Simulation summary

compound, symmetry, functional, volume [Å³/atom], experiment
YPdLi4, "F-43m, #216", r2SCAN-L, 17, -
SiO2 (silica), "P2_12_12_1, #19", r²SCAN, 15, SiO2 (P3221): volume 12.56 Å³/atom (diffraction)